rhombohedral ordered Mg0.5Zn0.5Se (R3m, no. 160) by DFT-PBEsol -> elastic constant C13 35.77 GPa, elastic constant C33 97.11 GPa, elastic constant C44 15.95 GPa, Poisson's ratio (Hill average) 0.339, longitudinal speed of sound in a polycrystal 4.393 km/s, transverse speed of sound in a polycrystal 2.170 km/s
cubic AgI (F-43m, no. 216) by DFT-PBEsol (remark: doubtful) -> static dielectric constant 7.2; vs expt.: static permittivity 10 (sphalerite)
rhombohedral CaB4O7 (R-3, no. 148) by r2SCAN+rVV10 -> magnetic moment 0.00 μB per atom
tetragonal GaAl2N2As (I-4m2, no. 119) by PET-OMAD-S (machine-learned potential) (remark: without LO-TO splitting) -> highest zone-center phonon 597 cm⁻¹
LiCo(CN2)2 (C2/c) by r2SCAN+rVV10 -> magnetic moment 0.00 μB per atom
Tl2MgF4 (I4/mmm) by HSE06, on the structure from r2SCAN, of the electrons alone, at long wavelengths -> birefringence in HSE06 0.044, refractive index in HSE06 1.785
bcc W, +2% (111) biaxial strain, out-of-plane dimension fixed by DFT-PBEsol -> resistivity from phonons at 300 K (in the basal plane) 6.258 μΩ cm, resistivity from phonons at 300 K (along c) 6.064 μΩ cm, electron-phonon coupling constant λ 0.314, electrons' mean free path at 300 K 15.40 nm; vs expt.: unstrained W (bcc, Im-3m): resistivity 5.6 μΩ cm, electron–phonon coupling constant 0.25; unstrained W (body-centered cubic, Im-3m): resistivity 5.5 μΩ cm
beta1-NiZn by DFT-PBE -> elastic Debye temperature 394.4 K
tetragonal ordered Ga0.5Al0.5N (P4/mmm, no. 123), under uniaxial strain of -3% in the [001] direction, other dimensions fixed by DFT (LDA) -> lowest optical phonon at the zone centre (negative if imaginary) 240.0 cm⁻¹
triclinic PdCr2O4 (P-1, no. 2) by DFT (r2SCAN) -> calculated least direct gap 0.97 eV
monoclinic ordered W0.25Mo0.75S2 (Cm, no. 8), two-dimensional crystal, 2L by r2SCAN+D3(BJ) -> cleavage energy 0.47 J/m²
monoclinic Nd2SiO4S (P2/c, no. 13) by DFT-PBE (remark: 4f moments left out) -> magnetic moment 0.00 μB per atom
tetragonal CrS (P4_2/mmc, no. 131) by DFT-PBE -> volume 19.4 Å³ per atom; vs expt.: CrS (P63/mmc): volume 14.81 Å³/atom (diffraction)
monoclinic RbBiSb (C2/m, no. 12) by r2SCAN+rVV10 -> density 5.93 g/cm³, energy above competing phases 44 meV/atom, cohesive energy 2.40 eV/atom
CdBr2, two-dimensional crystal by DFT-PBEsol -> electron effective mass 0.35 electron masses
cubic TbTe (Fm-3m, no. 225) by DFT-PBE (remark: 4f moments left out) -> magnetic moment 0.00 μB per atom
Na2ZrO3 (C2/m) by DFT (r2SCAN) -> density 4.13 g/cm³, energy above competing phases -162 meV/atom, cohesive energy 5.54 eV/atom; vs expt.: Na2ZrO3 (C2/c): density 4 g/cm³
monoclinic ordered Cd0.25Zn0.75S (Cm, no. 8) by DFT-PBEsol -> mean distance from the S site to its 4 nearest neighbours 2.376 Å
monoclinic In2GaAl2P5 (Cm, no. 8) by DFT-PBEsol (remark: without LO-TO splitting) -> highest zone-center phonon 433 cm⁻¹
triclinic Sr3CaSi2S8 (P1, no. 1) by DFT (r2SCAN) -> volume 24.2 Å³ per atom
tetragonal Th2PoTe (P4/mmm, no. 123) by DFT (r2SCAN) -> magnetic moment 0.00 μB per atom
tetragonal GdTe2O5Cl (P4/mmm, no. 123) by r2SCAN+rVV10 -> formation energy -1.85 eV per atom
PrRh2B2 (Fddd) by DFT (r2SCAN) -> formation energy -0.75 eV per atom
monoclinic Sb2O5 (C2/c, no. 15) by DFT-PBE -> volume 12.1 Å³ per atom; vs expt.: volume 11.37 Å³/atom (diffraction)
tetragonal KScSiO4 (I-4, no. 82) by DD-r2SCANH -> calculated band gap 8.33 eV
tetragonal SrCaTi2O6 (I-42m, no. 121), -1% [110] uniaxial strain by DFT (r2SCAN) -> calculated smallest direct gap 2.601 eV
tetragonal ZrSi5N8 (I-4, no. 82), under uniaxial strain of +1.6% in the [100] direction, other dimensions fixed by GFN1-xTB (tight binding) -> calculated band gap 1.82 eV
rhombohedral ZrV4N5 (R-3m, no. 166) by DFT-PBE -> largest atomic moment 0.63 μB, magnetisation 0.00 T, size of the spin polarisation at Fermi level 0.0 %, lead of parallel spins over the best other order -7 meV per magnetic atom
K2ThV2O8 (R-3m) by DFT (r2SCAN) -> volume 14.9 Å³ per atom
Na16In4S7 (Cmmm) by r2SCAN+rVV10 -> density 2.77 g/cm³, energy above competing phases 24 meV/atom, cohesive energy 2.87 eV/atom, states at Fermi level 0.07 per eV per atom
tetragonal Rb4Au2O (I4/mmm, no. 139) by r2SCAN, Reuss's bound at 300 K -> Reuss bulk modulus at 300 K by r2SCAN 12 GPa
orthorhombic MgI2 (Pnnm, no. 58) by hybrid DFT (HSE06) -> calculated band gap 3.58 eV